According to SCAN, PdCrO2 [No. 166] has an a of 2.915 angstrom and a length of lattice vector c of 18.118 angstrom. Experimentally, it has a = 2.923, c = 18.093 Å (delafossite, 300 K, hexagonal setting, synchrotron X-ray powder diffraction).
According to DFT (PBEsol), RuCo [No. 51] has an a of 4.067 angstrom, a b-axis lattice constant of 2.612 angstrom, a length of lattice vector c of 4.411 angstrom, a density ρ of 11.34 g/cc, an avg. NN distance rNN of 2.490 angstrom and an average distance from Ru to its 12 nearest neighbors of 2.557 angstrom.
At the r2SCAN meta-GGA level, V2PdAuS4 [No. 149] (-0.5% uniaxial strain along [0001]) shows an a of 5.495 angstrom, a length of lattice vector c of 14.98 angstrom, a density ρ of 6.785 g/cc, an avg. NN distance rNN of 2.310 angstrom, a min. V–1NN distance of 2.324 angstrom and a longest V bond length in the first coordination shell of 2.337 angstrom.
According to r2SCAN meta-GGA, Nb2WMo [No. 12] has an a of 5.599 angstrom, a b-axis lattice constant of 9.083 angstrom, a length of lattice vector c of 2.790 angstrom, a density ρ of 11.57 g/cc, an avg. NN distance rNN of 2.784 angstrom and a conventional unit cell angle β of 109.6 °.
At the r2SCAN meta-GGA level, Cr3Si-type V3Ge shows an a of 4.746 angstrom. As measured, V3Ge (Pm-3n) has a = 4.785 Å (polycrystal, X-ray powder diffraction).
At the rVV10 level, body-centered cubic niobium shows an a of 3.337 angstrom. Measurements on Nb (Im-3m) find a = 3.301 Å (bcc, 298 K).
At the r2SCAN meta-GGA level, an iron dopant on a platinum site (Fe_Pt) (next to 8 Nb and 4 Pt) in Nb2Pt3 [No. 12] (1 in 21) shows an a of 4.868 angstrom, a b-axis lattice constant of 14.29 angstrom, a length of lattice vector c of 2.802 angstrom, an average bond length at the dopant site (12 nearest neighbors) of 2.811 angstrom and a relative change in mean atomic volume of -0.665 %.
At the vdW-DF2 level, ytterbium orthovanadate [No. 141] shows an a of 7.217 angstrom and a length of lattice vector c of 6.412 angstrom. When it is measured, a = 7.04, c = 6.23 Å (diffraction).